First-principles data

formula & space group & functional & result & lab value \\
\hline
hexagonal Mg₂Ni₃Sn & #194 & r²SCAN & number of 3d electrons per nickel atom in filled states 9.0; normalized first moment of the occupied Ni 3d projected density of states about EF -1.74 eV; number of 5s electrons per tin atom in filled states 1.6; normalized first moment of the occupied Sn 5s projected density of states about EF -8.23 eV; number of 5p electrons per tin atom in filled states 3.5; normalized first moment of the occupied Sn 5p projected density of states about EF -3.88 eV & - \\
tetragonal hafnium oxide & - & HSE06 & calculated min. direct gap 6.44 eV & HfO2 (monoclinic, P21/c): smallest direct gap = 5.61 eV (powder, 300 K, diffuse reflectance) \\